DFT results

compound	space group	case	theory	remark	result	observed
matlockite-type BaIF	P4/nmm	-	r2SCAN+rVV10 and r2SCAN	-	electron–LO-phonon coupling constant α$_e$ 2.85; E$_b$ (electron polaron) 73 meV; electron polaron mass 0.86 m_0; hole Fröhlich parameter α$_h$ 5.19; binding energy E$_{pol}$ of a hole polaron 137 meV; average LO phonon energy 25 meV	-
Fe3Al2Si	P-3m1	-	DFT (r2SCAN)	-	average Bader volume per Fe atom 15.1 Å³; average Bader volume per Al atom 4.7 Å³; average Bader volume per Si atom 12.5 Å³	-
monoclinic HoErO$_2$Se	P2$_1$/m	-	hybrid DFT (HSE06)	4f levels left out	theoretical electronic band gap 3.79 eV	-
monoclinic Na$_2$LaPaSe$_4$	P2/m	-	r2SCAN+rVV10	-	formation energy from the elements -1.73 eV/atom	-
Sr$_2$V$_{0.125}$Ti$_{0.875}$O$_4$	I4/mmm	random mixed crystal	r2SCAN+U	-	mean V–O NN distance 1.93 Å; mean Ti–O NN distance 1.96 Å	-
rhombohedral ordered Cd$_{0.2}$Hg$_{0.8}$Se$_{0.2}$Te$_{0.8}$	R3m	biaxially strained by +3% in the (11$\bar{2}$0) plane	DFT (PBEsol)	-	volume 34.3 Å3/atom	-
monoclinic MgIn$_2$F$_4$	C2/c	-	DFT (r2SCAN)	-	shear modulus G 10.9 GPa; E-modulus 28.2 GPa; Poisson's ratio ν 0.30; crystallographic density D$_x$ 4.71 g/cm^3; bulk modulus −V(∂P/∂V) 21.5 GPa; universal anisotropy index (5G_V/G$_R$ + K$_V$/K$_R$ − 6) 16	-
CaAu$_3$Zn$_3$	-	thin film exposing the (0001) face, about 10 Å thick, orientation given in the ordered crystal's axes, with barium in place of the outermost calcium	HSE03	-	work function Φ 2.36 eV	-
Lu1.8Sc0.2Si2O7	C2/m	random alloy	hybrid DFT (HSE06)	-	theoretical energy gap including spin-orbit interaction 6.49 eV; theoretical bandgap bowing coefficient b -0.04 eV; bowing parameter with spin-orbit coupling 0.06 eV	-
cubic double perovskite Ba$_2$BiTaO$_6$	-	n-type carriers	HSE06 with spin–orbit coupling	-	Seebeck coefficient at 300 K and a carrier concentration of 1e+18 cm⁻³ -539 uV/K; Seebeck coefficient at 300 K and a carrier concentration of 1e+19 cm⁻³ -342 uV/K; Seebeck coefficient at 300 K and a carrier concentration of 1e+20 cm⁻³ -162 uV/K; Seebeck coefficient at 300 K and a carrier concentration of 1e+21 cm⁻³ -54 uV/K	-
TiB	Pnma	-2.4% biaxial strain in the (010) plane	rVV10	-	volume 10.3 Å3/atom	unstrained TiB (Pnma): volume = 10.67 Å³/atom (diffraction)
monoclinic Mg$_2$ZnS$_3$	Cc	$\mathrm{Zn_{S}}$ defect, Wyckoff position 4a (0.38, 0.08, 0.13)	hybrid DFT (HSE06)	further charges may be stable	trap level E$_t$ − E$_v$ (-/0) 3.60 eV; trap depth E$_c$ − E$_t$ (-/0) 0.50 eV	-
P-6m2 WN(10-10) on Fm-3m CaS(100), fit 2	-	-	r2SCAN+rVV10	this method failed a lab check: work of separation	work of separation W$_{sep}$ 0.440 J/m²	-
monoclinic Li$_2$ScPuS$_4$	P2/m	-	DFT (r2SCAN)	-	energy above the hull (EAH) 30 meV per atom; E$_{coh}$ per atom 4.72 eV/atom; crystallographic density D$_x$ 4.54 g/cm^3; formation energy with SOC -1.935 eV/atom	-
Li4Al3Ge3O12Br	P-43n	-	DFT (r2SCAN)	-	electron effective mass m* 0.50 m_0	-
InSnSe3	P-1	-	r2SCAN+rVV10	-	average Bader charge of In 1.14 e; average Bader charge of Sn 1.14 e; average Bader charge of Se -0.76 e	-
rock-salt MgO (100) deposited on cubic Ge (100), lattice match 3	-	-	r2SCAN+rVV10 with HSE06 band edges	-	valence band step from Ge to MgO -2.17 eV; conduction band step from Ge to MgO 3.85 eV	the interface of Ge with MgO: valence band offset = 3.68 eV (Ge's edge is the higher, MgO film on n-type Ge(001), XPS core-level), conduction band offset = 3.48 eV (MgO's edge is the higher, from measured valence offset and band gaps 7.83 and 0.67 eV, XPS core-level)
LiBiSeS	R3m	-	DFT (r2SCAN)	-	ΔE(VB1–VB2) 0.76 eV	-
sulvanite-type Cu$_3$VSe$_4$ (110) covered by B2 TiRe (110)	-	-	r2SCAN+rVV10	this method failed a lab check: work of separation	work of separation W$_{sep}$ 3.07 J/m²	-
tetragonal TlLa$_5$Te$_4$	I4/m	-	r2SCAN+rVV10	-	average Bader charge of Tl -1.83 e; average Bader charge of La 1.51 e; average Bader charge of Te -1.43 e	-
orthorhombic CdSiN$_2$	Pna2$_1$	-	r2SCAN+rVV10	-	theoretical direct gap E$_g$^dir 2.52 eV	-
triclinic C$_{15}$H$_{12}$O$_5$	P$\bar{1}$	-	r2SCAN+rVV10	-	energy above the hull (EAH) 258 meV per atom; E$_{coh}$ per atom 5.20 eV/atom; crystallographic density D$_x$ 1.57 g/cm^3	-
SnB4S7	Pmn21	at 600 K	DFT (r2SCAN)	-	frequency ω at which the normalized cumulative κ$_L$ of 100 nm grains reaches 50% 129 cm^-1; frequency ω at which the normalized cumulative κ$_L$ of 100 nm grains reaches 90% 338 cm^-1	-
Ti6Ge5	Ibam	(010) surface, ending in half a plane of Ge over Ti	DFT (r2SCAN)	-	average surface stress (f$_{xx}$ + f$_{yy}$)/2 (positive in tension) 2.5 N/m	-